Q: What does r2SCAN+rVV10 with HSE06 band edges give for Se vacancy in GeSe2 (Fdd2) (site 16b at 0.05 0.07 0.21) (remark: further charges may be stable; From another starting structure this defect rearranged the whole cell, so a lower form exists, its energies are upper limits, and its levels may be wrong)?
A: The (0/2+) charge transition level above the VBM is 0.49 eV, the (0/2+) charge transition level below the CBM is 2.00 eV, the (1-/0) charge transition level above the VBM is 1.70 eV, the (1-/0) charge transition level below the CBM is 0.78 eV, the (2-/1-) charge transition level above the VBM is 1.95 eV and the (2-/1-) charge transition level below the CBM is 0.54 eV.

Q: What does r2SCAN give for orthorhombic ZrAs2 (Pnma)?
A: The volumetric mass density is 6.95 g cm⁻³, the signed distance to the hull of all other phases (positive above) is -72 meV/atom, the cohesive energy (E_coh) is 4.76 eV atom⁻¹ and the N(EF) is 0.12 per eV per atom.

Q: What does r2SCAN+rVV10 give for ZnO(10-10) [P63mc] on MgTiO3(01-12) [R-3], fit 2?
A: The W_sep is 1.20 J m⁻², the shortest interatomic distance across the interface is 1.91 Å and the interfacial dipole energy is 0.139 eV.

Q: What does SevenNet-l3i5 (machine-learned potential) give for monoclinic Mg6Te5Se (C2/m) (+2.4% shear strain between [001] and [010])?
A: The strain energy per atom is 1.245 meV/atom and the shear stress is 0.647 GPa.

Task: estimate the r2SCAN+rVV10 result for orthorhombic LaSe2S (Cmcm).
Answer: calculated band-gap energy 0.00 eV

Q: What does r2SCAN give for monoclinic MnO (C2/c)?
A: The bulk modulus is 131 GPa.
Measurements on MnO (Fm-3m) find a bulk modulus of 144 GPa (powder, high-pressure X-ray diffraction).

Task: estimate the r2SCAN+rVV10 result for tetragonal Ba2Pd4SnBi3 (P-4m2).
Answer: volumetric mass density 9.41 g cm⁻³

Q: What does HSE06 give for the Bi_Si defect in melt-quenched amorphous Si40N40O20 (mean over sites) (remark: this method missed its lab check in oxides; a learned potential made the glass; only 1 of 6 sites gave a value)?
A: The vertical trap level above the valence band edge for q = -1 → 0 is 0.34 eV and the E_CBM − ε_vert(-1→0) is 4.28 eV.

Task: estimate the PET-MAD-S 1.6 (machine-learned potential) result for monoclinic GeSSe (Cc).
Answer: lowest optical phonon frequency at Γ (imaginary shown as negative) 71.12 1/cm, κl,avg (300 K) 5.600 W/(m·K) and Tr(κL)/3 at 300 K with zero isotopic mass variance 5.798 W/(m·K)

Q: What does r2SCAN give for orthorhombic NiAsTe (Pmn21)?
A: The N(EF) is 0.56 per eV per atom.

Task: estimate the r2SCAN result for monoclinic La8CoPdPt2 (P2/m).
Answer: cobalt site moment 0.22 Bohr magnetons

Task: estimate the r2SCAN result for InAl5Sb6 (P3m1).
Answer: calculated Eg (direct) 0.982 eV

Q: What does r2SCAN give for Ru2ZnB (P-6m2)?
A: The volumetric mass density is 9.68 g cm⁻³, the signed distance to the hull of all other phases (positive above) is 88 meV/atom, the cohesive energy (E_coh) is 5.21 eV atom⁻¹ and the N(EF) is 0.75 per eV per atom.

Q: What does r2SCAN+rVV10 give for K3AsBr6 (P21/c)?
A: The E_hull is 23 meV/atom, the cohesive energy (E_coh) is 2.84 eV atom⁻¹ and the volumetric mass density is 3.39 g cm⁻³.

Q: What does r2SCAN+rVV10 give for tetragonal Fr2NbAtBr5 (I4mm)?
A: The Nb–Br nearest-neighbor distance is 2.58 Å, the Nb–At nearest-neighbor distance is 2.91 Å and the Fr–Br nearest-neighbor distance is 3.89 Å.

Q: What does r2SCAN give for orthorhombic SrPd6Cu6 (Immm)?
A: The mean atomic volume is 14.6 Å³/atom.

Q: What does r2SCAN give for BaAu6Ga (R-3m)?
A: The N(EF) is 0.23 per eV per atom.

Task: estimate the r2SCAN+rVV10 result for Pmc21 InGaN2(100) [wurtzite (11-20)] on R-3m NaN3(11-20).
Answer: W_sep 0.71 J m⁻², shortest interatomic distance across the interface 2.09 Å and interfacial dipole energy 1.94 eV

Task: estimate the r2SCAN result for monoclinic BaIrSn (C2/m).
Answer: maximum ρλ over the transport axes 115 ×10⁻¹⁶ Ω m²

Q: What does r2SCAN give for monoclinic La8PdGa2 (C2/m)?
A: The electron occupation of the 5d subshell per lanthanum atom is 2.2, the occupied La 5d band center relative to the Fermi level is -1.26 eV, the electron occupation of the 4f subshell per lanthanum atom is 0.1, the occupied La 4f band center relative to the Fermi level is -0.98 eV, the electron occupation of the 4d subshell per palladium atom is 9.2 and the occupied Pd 4d band center relative to the Fermi level is -3.51 eV.

Q: What does vdW-DF-cx give for orthorhombic Sc3Ir2Ag (Cmmm) (on the lattice of Sc3Ir2Cu)?
A: The density of electronic states g(E) within roughly 0.2 eV on either side of the Fermi level is 0.533 states/eV per atom.

Task: estimate the r2SCAN result for rhombohedral Mg2HfGeSe6 (R3) (remark: without LO-TO splitting).
Answer: top zone-centre optical mode 241 1/cm

Task: estimate the r2SCAN result for cubic Pd3CuIn4 (Im-3m).
Answer: mean atomic volume 17.2 Å³/atom

Q: What does r2SCAN give for tetragonal CaYCu (I4mm)?
A: The principal EFG component Vzz at the Cu site is 0.19 ×10²¹ V/m², the asymmetry parameter of the electric field gradient at Cu is 0.00, the absolute value of eQV_zz/h at the copper nucleus is 1.00 MHz and the highest pure quadrupole resonance frequency of copper is 0.501 MHz.

Task: estimate the r2SCAN result for tetragonal BaAg3Ge (I4mm).
Answer: principal EFG component Vzz at the Ba site -4.49 ×10²¹ V/m², asymmetry parameter of the electric field gradient at Ba 0.00, absolute value of eQV_zz/h at the barium nucleus 25.6 MHz, highest pure quadrupole resonance frequency of barium 12.8 MHz, principal EFG component Vzz at the Ge site 4.41 ×10²¹ V/m² and asymmetry parameter of the electric field gradient at Ge 0.00

Q: What does r2SCAN+rVV10 give for monoclinic Rb3Pb2PaS6 (C2/m)?
A: The Pa–S nearest-neighbor distance is 2.67 Å, the Pb–S nearest-neighbor distance is 2.97 Å and the Rb–S nearest-neighbor distance is 3.25 Å.

Q: What does HSE06 give for rhombohedral Cu3TeS3Cl (11-20) (R3m) (terminated by a half layer of S, with Cu beneath, from the bulk band edges)?
A: The VBM depth below vacuum is 6.02 eV.

Task: estimate the HSE06 result for trigonal AcMgTcO6 (P312).
Answer: calculated band-gap energy 2.36 eV

Q: What does HSE06 give for C_Si–C_Si in zinc-blende SiGe (an ordered alloy) (remark: C_Si–C_Si can rearrange into a lower defect; shallow levels aren't counted)?
A: The energetically favoured charge state throughout the gap is 0 e.

Task: estimate the r2SCAN result for BiTiNbO6 (P1).
Answer: E_hull 10 meV/atom, cohesive energy (E_coh) 6.02 eV atom⁻¹, volumetric mass density 6.12 g cm⁻³ and formation energy per atom including spin-orbit coupling -2.577 eV atom⁻¹

Task: estimate the r2SCAN+U result for monoclinic Sr2NiUO6 (010) (P21/c) (terminated by a half layer of O, with a half layer of O and Sr beneath).
Answer: outward displacement of the outermost O atoms relative to the slab centre -0.21 Å

Q: What does r2SCAN give for tetragonal La2Ir3CuGa4 (P-4m2)?
A: The maximum ρλ over the transport axes is 33.1 ×10⁻¹⁶ Ω m².